Simulation summary

r2SCAN run on ScPt8 in No. 139 finished: shear modulus = 88.1 GPa, Young's modulus = 236 GPa, Poisson ratio = 0.34, density = 19.1 g/cm³, hydrostatic bulk modulus = 246 GPa, universal anisotropy index = 0.37
r2SCAN run on LuSb2O4Cl in No. 123 finished: calculated smallest direct gap = 1.879 eV
PBEsol run on PbBiAlTiO6 in No. 83 finished: shear modulus = 35 GPa, Young's modulus = 90 GPa
PET-OMat-S (machine-learned potential) run on ZrPt6Ag in P4/mmm, +1.2% biaxial strain in the (001) plane finished: energy relative to the unstrained cell = 2.939 meV/atom, mean in-plane stress, positive in tension = 2.346 GPa
PET-MAD-S 1.6 (machine-learned potential) run on Cu2ZnI4 in No. 121 finished: shear modulus (Hill average) = 12.52 GPa, Young's modulus (Hill average) = 32.08 GPa, elastic constant C11 = 33.16 GPa, elastic constant C12 = 18.02 GPa, elastic constant C13 = 20.51 GPa, elastic constant C33 = 35.84 GPa
r²SCAN+rVV10 run on cubic CdS(110) covered by cubic SrHg(110) finished: shortest distance across = 2.95 Å, interface dipole = -2.08 eV
HSE06 run on TlSrTeI in No. 160 finished: calculated band gap = 2.95 eV
PBEsol run on szomolnokite (FeSO4·H2O) in No. 15 finished: bulk modulus = 52 GPa [experiment: bulk modulus = 45.2 GPa (high-pressure XRD)]
r2SCAN run on ScZrCo2Al in No. 44 finished: formation energy = -0.38 eV per atom
r²SCAN+rVV10 run on SnGeS2 in No. 26 finished: bulk modulus = 33 GPa
r2SCAN run on MgBe3H4F4 in C2 finished: mean electron effective mass = 0.84 electron masses
r²SCAN shifted to the HSE06 gap run on ZnGaAlF6 in No. 149 finished: refractive index at 589 nm (across c) = 1.56, refractive index at 589 nm (along c) = 1.55
DD-r²SCANH run on Mg6NPSb2 in No. 225 finished: calculated smallest direct gap = 1.392 eV
GW (G₀W₀@PBE) run on BaPd2S4 in P21/m, +1.6% biaxial strain in the (001) plane finished: calculated smallest direct gap = 1.815 eV
r²SCAN+D3(BJ) run on Pt3RhCu2Al6 in No. 107, biaxially strained by +1% in the (001) plane finished: density of states within about 0.4 eV of the Fermi level = 0.329 states/eV per atom, energy relative to the unstrained cell = 1.504 meV/atom, mean in-plane stress, positive in tension = 2.007 GPa
HSE06 run on arsenic nitride (AsN) in No. 8 finished: calculated least direct gap = 2.82 eV, calculated band gap with spin-orbit coupling = 2.13 eV, calculated least direct gap with spin-orbit coupling = 2.78 eV
PET-MAD-S 1.6 (machine-learned potential) run on YScTi4Co2 in No. 6, at a pressure of 5 GPa finished: volume = 16.9 Å³ per atom
HSE06 run on YSc5S6 in No. 12, v_Sc (q = 0) center (site 1 of 3), 36 atoms per supercell finished: density of states within about 0.4 eV of the Fermi level = 0.401 states/eV per atom
HSE06 run on LaHPo in No. 187, vanadium dopant on a La site finished: transition level above valence band (+1/-1) = 1.49 eV, transition level below conduction band (+1/-1) = 0.74 eV
r2SCAN run on CaNi2GeN in Cmcm finished: mean Bader charge (Ca) = 1.44 e, mean Bader charge (Ni) = 0.06 e, mean Bader charge (Ge) = -0.18 e, mean Bader charge (N) = -1.39 e
r2SCAN run on LaPt3Ge2 in P63/mmc finished: electrons per atom (filled shells, Ge 4s) = 1.4, band centre from the Fermi level (filled shells, Ge 4s) = -9.25 eV, electrons per atom (filled shells, Ge 4p) = 2.8, band centre from the Fermi level (filled shells, Ge 4p) = -3.89 eV
r2SCAN run on ZnO in P63mc finished: strongest Raman line = 404 cm-1, mean electronic permittivity = 4.47 [experiment: ZnO (wurtzite, P63mc): electronic permittivity = 3.7 (298 K)]
r2SCAN run on LaVN3 in No. 1 finished: elastic constant (C44) = 41.6 GPa, elastic constant (C55) = 48.6 GPa, elastic constant (C66) = 64.9 GPa, elastic constant (C14) = -1.2 GPa, elastic constant (C15) = 10.1 GPa, elastic constant (C16) = 5.0 GPa
PET-MAD-S 1.6 (machine-learned potential) run on FrPdH in No. 63 finished: bulk modulus = 18 GPa